Reported measurements

| compound | direction of the moments, experimental |
|---|---|
| Nb3CrS6 (P6322, in a helix that propagates along c) | in the basal plane |